Simulation summary

| Crystal | Symmetry | System | Functional | Remark | Result | experiment |
|---|---|---|---|---|---|---|
| amorphous Sn68In21Zn11 oxide | - | - | r²SCAN+rVV10 | a learned potential made the glass | density 6.638 g/cm³; Young's modulus E 122.494 GPa; average cation coordination number 5.667; average bond length d_avg 2.082 Å; formation energy -1.744 eV/atom | - |
| Pb15Zr16TiO48 | P1 | no spin | r2SCAN meta-GGA | - | density 7.68 g/cm³; energy of cohesion 6.16 eV/atom | - |
| Heusler LiRhGa2 | - | - | r2SCAN meta-GGA | - | density 7.640 g/cm³; mean nearest-neighbor separation 2.601 Å; lattice parameter a 6.007 Å; ⟨d⟩ from the Rh site to its 8 NNs 2.601 Å | a = 6 Å (single crystal, 295 K, single-crystal X-ray diffraction) |
| ordered NbTe1.5Se0.5 | No. 187 | - | r²SCAN+rVV10 | - | density 6.79 g/cm³ | - |